First-principles data

Q: What does r²SCAN give for tetragonal SnCl$_2$F in #139 (at 6 GPa)?
A: The V/N is 26.3 Å^3/atom.

Task: estimate the r²SCAN+rVV10 result for monoclinic C$_{11}$H$_{15}$ClN$_4$ in #4.
Answer: V/N 9.5 Å^3/atom

Q: What does r²SCAN give for monoclinic ZrNa$_2$Si$_4$O$_{11}$ in #15?
A: The V/N is 13.1 Å^3/atom.
In the lab, it shows a volume of 12.78 Å³/atom (diffraction).

Q: What does r²SCAN give for MnCu5Al6 in Immm?
A: The V/N is 12.9 Å^3/atom.

Task: estimate the r²SCAN result for tetragonal AgMg$_2$La$_3$ in #123.
Answer: V/N 30.1 Å^3/atom

Q: What does MACE-MPA-0 (machine-learned potential) give for orthorhombic TiSi$_2$O$_6$ in #21?
A: The V/N is 15.9 Å^3/atom.

Task: estimate the vdW-DF2 result for SrPb2Te3 in P-3m1.
Answer: V/N 39.6 Å^3/atom

Task: estimate the r²SCAN+rVV10 result for monoclinic V$_2$Nb$_3$Te$_4$ in #8.
Answer: V/N 22.6 Å^3/atom

Q: What does r²SCAN give for Ca2Pt2Sn in Immm?
A: The V/N is 22.6 Å^3/atom.

Q: What does M06-SX give for NaGaAs in C2/m?
A: The V/N is 23.0 Å^3/atom.

Q: What does r²SCAN give for hexagonal BaSi$_2$ in #191?
A: The V/N is 25.2 Å^3/atom.
As measured, it has a volume of 26.87 Å³/atom (diffraction).

Q: What does LDA give for cubic NbSnK$_2$O$_6$ in #225?
A: The V/N is 12.7 Å^3/atom.

Task: estimate the optB86b-vdW result for C15 Rh$_2$Lu in #227.
Answer: V/N 17.0 Å^3/atom
As measured, it has a volume of 16.99 Å³/atom (diffraction).

Q: What does r²SCAN+rVV10 give for C15H17NO2 in P-1?
A: The V/N is 8.5 Å^3/atom.

Q: What does SCAN+rVV10 give for monoclinic Ti$_4$C$_3$As in #12?
A: The V/N is 11.6 Å^3/atom.

Q: What does r²SCAN give for monoclinic BeB$_{10}$C$_4$ in #5?
A: The V/N is 7.0 Å^3/atom.

Task: estimate the r²SCAN result for tetragonal Si$_2$BP in #122.
Answer: V/N 15.2 Å^3/atom

Task: estimate the r²SCAN result for triclinic Ru$_3$Sr$_2$O$_{10}$ in #2.
Answer: V/N 13.3 Å^3/atom

Task: estimate the HSE06 result for Sb1 Si1 Te3 in R-3, #148.
Answer: V/N 34.9 Å^3/atom

Q: What does r²SCAN give for tetragonal Pt$_9$ScY$_2$ in #123?
A: The V/N is 16.7 Å^3/atom.

Task: estimate the r²SCAN result for orthorhombic Sn$_3$CuBa$_2$ in #69.
Answer: V/N 32.8 Å^3/atom

Task: estimate the r²SCAN result for monoclinic Al$_2$Ca$_2$SrAs$_4$ in #12.
Answer: V/N 26.5 Å^3/atom

Q: What does r²SCAN give for monoclinic IrLaO$_4$ in #14?
A: The V/N is 13.3 Å^3/atom.

Task: estimate the LDA result for orthorhombic N$_3$Cl in #36 (at 8 GPa).
Answer: V/N 11.7 Å^3/atom

Q: What does PBEsol give for rhombohedral GaMg$_2$ in #155?
A: The V/N is 20.0 Å^3/atom.
Experimentally, GaMg2 (P-62c) has a volume of 20.15 Å³/atom (diffraction).

Q: What does r²SCAN give for monoclinic ThCaRb$_2$O$_4$ in #10?
A: The V/N is 18.4 Å^3/atom.

Q: What does r²SCAN+D3(BJ) give for triclinic C$_6$Al$_2$Cl$_{10}$N$_2$S$_4$ in #2 (at 4.5 GPa)?
A: The V/N is 18.0 Å^3/atom.
In experiments on C6Al2Cl10N2S4 (P-1) at ambient pressure, the volume is 22.63 Å³/atom (293 K, diffraction).

Task: estimate the HISS result for VPtAl in F-43m.
Answer: V/N 16.4 Å^3/atom

Q: What does PBEsol give for Y4In3GaSe2 in Pm (+2.4% uniaxial strain along [010])?
A: The V/N is 24.2 Å^3/atom.

Task: estimate the r²SCAN+rVV10 result for monoclinic MoWSe$_4$ in #8.
Answer: V/N 20.7 Å^3/atom

Q: What does r²SCAN+rVV10 give for hexagonal Bi$_3$Zr$_2$Lu$_3$ in #193?
A: The V/N is 25.1 Å^3/atom.

Q: What does SCAN give for ZrRuAl2 in F-43m?
A: The V/N is 15.8 Å^3/atom.